How well do first-principles methods describe cubic Mg2Sn?

Bulk modulus: experiment: 41.3 GPa (single crystal, from measured single-crystal elastic constants) | calculated: MS2 44.65 GPa; GGA-PBEsol 44.2 GPa; PBE0 46.4 GPa; HSE 46.1 GPa; DFT-LDA 47.17 GPa; rev-vdW-DF2 41.7 GPa; rVV10 39.1 GPa; HSEsol 47.6 GPa; BEEF-vdW 39 GPa; HSE06+D3 51.4 GPa; GGA-PBE 40.72 GPa; PET-OMat-S (machine-learned potential) 37.65 GPa; r²SCAN 46.1 GPa; vdW-DF2 33.2 GPa
Volume: experiment: 25.73 Å³/atom (diffraction); 25.80 Å³/atom (diffraction) | calculated: RPBE 27.2 Å³/atom; GGA-PBE 26.32 Å³/atom; WC 25.52 Å³/atom; r2SCAN+D4 25.48 Å³/atom; PBE0 25.75 Å³/atom; vdW-DF-cx 26.16 Å³/atom; PW91 26.16 Å³/atom; r²SCAN 25.74 Å³/atom; HSE 25.74 Å³/atom; BLYP 27.18 Å³/atom; LAK 26.54 Å³/atom; DFT-LDA 24.65 Å³/atom; r2SCAN+D3 25.24 Å³/atom; GGA-PBEsol 25.53 Å³/atom
C12: experiment: 20.8 GPa (300 K) | calculated: RPBE 23 GPa; AM05 27.02 GPa; r²SCAN 25.69 GPa; LAK 25.1 GPa; DFT-LDA 30.08 GPa; PBE0 25.9 GPa; SevenNet-0 (machine-learned potential) 29.03 GPa; GGA-PBE 26.36 GPa; optB88-vdW 24.43 GPa; GGA-PBEsol 27.62 GPa; HSE 25.9 GPa; vdW-DF2 21.2 GPa; rVV10 25.5 GPa; SCAN 25.8 GPa
Lattice thermal conductivity at 300 K: experiment: 5.9 W/(m K) (thermal conductivity, 300 K); 6.28 W/(m K) (thermal conductivity, 300 K, total thermal conductivity) | calculated: r²SCAN 8.1 W/(m K); Boltzmann equation in r2SCAN+rVV10 8.6 W/(m K)
Heat capacity at 300 K: experiment: 72.5 J/(mol K) (heat capacity, 300 K) | calculated: r²SCAN 72 J/(K mol Mg2Sn); PET-OMAD-S (machine-learned potential) 72.57 J/(K mol Mg2Sn); GGA-PBEsol 72.33 J/(K mol Mg2Sn)
Electronic dielectric constant: experiment: 16.4 (near-infrared refractive index) | calculated: r2SCAN with independent particles and HSE06's gap, on the r2SCAN structure 15.4; r2SCAN with independent particles and r2SCAN's gap, on the r2SCAN structure 15.6; r2SCAN with independent particles and G0W0's gap, on the r2SCAN structure 15.1; r2SCAN, on the r2SCAN+rVV10 structure 15; HSE 15.7; r2SCAN, on the r2SCAN+D4 structure 15; r2SCAN+D3 14.9; r2SCAN shifted to the HSE06 gap 15.4; HSEsol 15.4; r²SCAN 15.19; HSE06+D3 14.8
Formation energy: experiment: -76.57 kJ/mol, or -0.2645 eV/atom (formation enthalpy, antifluorite, 300 K) | calculated: HSE -0.244 eV/atom; r2SCAN, corrected for spin-orbit coupling -0.262 eV/atom; PBE0 -0.253 eV/atom; GGA-PBEsol -0.218 eV/atom; vdW-DF2 -0.2 eV/atom; RPBE -0.174 eV/atom; DFT-LDA -0.238 eV/atom; r²SCAN -0.26 eV/atom; rVV10 -0.167 eV/atom; vdW-DF-cx -0.214 eV/atom; GGA-PBE -0.191 eV/atom; AM05 -0.167 eV/atom; r2SCAN+D3(BJ)-ATM -0.262 eV/atom; HSEsol -0.259 eV/atom
Melting point: experiment: 775 °C, or 1048 K; 1051 K | calculated: r²SCAN 1138 K
Highest zone-center phonon (calculated without LO-TO splitting): experiment: 221 cm⁻¹ (antifluorite, ceramic, 300 K, Raman spectroscopy) | calculated: PBE+rVV10L 210.8 cm⁻¹; MS2 213.9 cm⁻¹; PET-OMAD-S (machine-learned potential) 210.6 cm⁻¹; AM05 235.4 cm⁻¹; PET-OMat-S (machine-learned potential) 205.3 cm⁻¹; GGA-PBE 208.8 cm⁻¹; MACE-MPA-0 (machine-learned potential) 199.1 cm⁻¹; SCAN 220.9 cm⁻¹; DFT-LDA 221.2 cm⁻¹; r²SCAN 224.3 cm⁻¹; PBE+D3 214.3 cm⁻¹; LAK 208.2 cm⁻¹; GGA-PBEsol 216.7 cm⁻¹; PBE+D3(BJ) 219 cm⁻¹
Static dielectric constant: experiment: 23.75 | calculated: r2SCAN+D3 21.2; HSE 23.5; HSE06+D3 20.9; r2SCAN+rVV10 21.7; r²SCAN 22.1; HSEsol 22.8; r2SCAN+D4 21.6